- orthorhombic CdZnSe2 [Pmc21, #26]: HSE12s (remark: without LO-TO splitting) highest zone-center phonon 211 cm-1
- trigonal In2S [P-3m1, #164]: HSEsol+SOC (remark: without LO-TO splitting) highest zone-center phonon 138 cm-1
- InBi [P4/nmm], +1.5% biaxial strain in the (100) plane: DFT (r2SCAN) (remark: without LO-TO splitting) highest zone-center phonon 135 cm-1
- cubic Rb2KRhF6 [Fm-3m, #225]: DFT-PBEsol (remark: without LO-TO splitting) highest zone-center phonon 553 cm-1
- hexagonal Sr3(BO3)P [P63/mmc, #194]: DFT (r2SCAN) (remark: without LO-TO splitting) highest zone-center phonon 1255 cm-1
- spinel ZnCr2O4: r2SCAN+U (remark: without LO-TO splitting) highest zone-center phonon 687 cm-1 [measured: highest zone-centre phonon = 684 cm⁻¹ (cubic normal spinel, powder, 300 K, Raman)]
- cubic Ti4O3N [Pm-3m, #221]: DFT (r2SCAN) (remark: has imaginary modes; without LO-TO splitting) highest zone-center phonon 529 cm-1
- Zr2CdC [P63/mmc]: PET-OMat-S (machine-learned potential) (remark: without LO-TO splitting) highest zone-center phonon 561 cm-1
- tetragonal CuGa3As2Se2 [P-4m2, #115], at a pressure of 3 GPa: DFT (r2SCAN) (remark: without LO-TO splitting) highest zone-center phonon 289 cm-1
- rhombohedral VFe4AlSi2 [R-3m, #166]: DFT (r2SCAN) (remark: without LO-TO splitting) highest zone-center phonon 397 cm-1
- chalcopyrite CdGeAs2, sheared by +1.2% between the [001] and [110] axes: DFT (r2SCAN) (remark: without LO-TO splitting) highest zone-center phonon 263 cm-1 [measured: CdGeAs2 (I-42d): highest zone-centre phonon = 274 cm⁻¹ (at room temperature, by Raman scattering, on a slice of an ingot)]
- trigonal BaCaCoF6 [P-31c, #163]: r2SCAN+U (remark: has imaginary modes; without LO-TO splitting) highest zone-center phonon 453 cm-1
- hexagonal SrAg5 [P6/mmm, #191], lattice fixed to that of SrMg5: HISS (remark: without LO-TO splitting) highest zone-center phonon 82 cm-1
- SrHfO3 [P4mm]: DFT (r2SCAN) (remark: has imaginary modes; without LO-TO splitting) highest zone-center phonon 589 cm-1
- Lu2O2Te [P-3m1]: hybrid DFT (HSE06) (remark: without LO-TO splitting) highest zone-center phonon 479 cm-1
- monoclinic In2Al3GaAs4P2 [Cm, #8], at a pressure of 1 GPa: DFT-PBEsol (remark: without LO-TO splitting) highest zone-center phonon 390 cm-1
- orthorhombic Ba2In5As5 [Pnma, #62]: r2SCAN+rVV10 (remark: without LO-TO splitting) highest zone-center phonon 213 cm-1
- monoclinic Y2B2O4SeS [Cm, #8]: DFT-PBEsol (remark: without LO-TO splitting) highest zone-center phonon 1481 cm-1
- monoclinic Ag2In2SiS6 [Cc, #9]: DFT (r2SCAN) (remark: without LO-TO splitting) highest zone-center phonon 554 cm-1
- cubic Ac4Cu3MnO12 [Im-3m, #229]: r2SCAN+U (remark: has imaginary modes; without LO-TO splitting) highest zone-center phonon 594 cm-1
- monoclinic LaAuSe2 [C2/m, #12], -2% biaxial strain parallel to (001): DFT (r2SCAN) (remark: without LO-TO splitting) highest zone-center phonon 233 cm-1
- hexagonal WRu5 [P-62m, #189]: PET-OMAD-S (machine-learned potential) (remark: without LO-TO splitting) highest zone-center phonon 238 cm-1
- Cu6In2BiSb [P-6m2]: MACE-MPA-0 (machine-learned potential) (remark: without LO-TO splitting) highest zone-center phonon 192 cm-1
- SiGe4C [P3m1], +2.25% uniaxial strain along [1-100], other dimensions held: DFT (r2SCAN) (remark: without LO-TO splitting) highest zone-center phonon 640 cm-1